Sc2Ti3Si4 (scandium titanium silicide) [P21/c, monoclinic] by r2SCAN -> bulk elastic modulus 129 GPa
AgCl3 (silver chloride) [R-3m, rhombohedral] by GFN1-xTB (tight binding) -> bulk elastic modulus 35 GPa
CsTa(PO4)2 [P-3] by r2SCAN+rVV10 -> bulk elastic modulus 25 GPa
ScHS [P-6m2, hexagonal] by r2SCAN -> bulk elastic modulus 112 GPa
AgCuMgSiTe4 [I-4, tetragonal] by r2SCAN+rVV10 -> bulk elastic modulus 51 GPa
FeTeS [Pmn21] by r2SCAN -> bulk elastic modulus 116 GPa
MoIrSi [Pnma] by r2SCAN -> bulk elastic modulus 275 GPa
CaFe4B4 (calcium iron boride) [P42/n, tetragonal] by r2SCAN -> bulk elastic modulus 157 GPa
Cr6O11 [P-1] by r2SCAN+U -> bulk elastic modulus 222 GPa
NiCrSb2 (nickel chromium antimonide) [P63/mmc, hexagonal] by MACE-MPA-0 (machine-learned potential) (remark: not the ground state) -> bulk elastic modulus 59 GPa
Sc-Ru-Ga compound Sc3Ru4Ga [P4/mmm, tetragonal] by r2SCAN -> bulk elastic modulus 163 GPa
cubic tantalum(III) nitride by r2SCAN -> bulk elastic modulus 354 GPa [measured: TaN (P-6m2): bulk modulus = 351 GPa (powder, in situ high-pressure X-ray diffraction)]